By experiment, one obtains for Tm2Si2O7 (C2/m, 22 atoms per cell, 293 K, diffraction) a cell volume V of 279 Å³.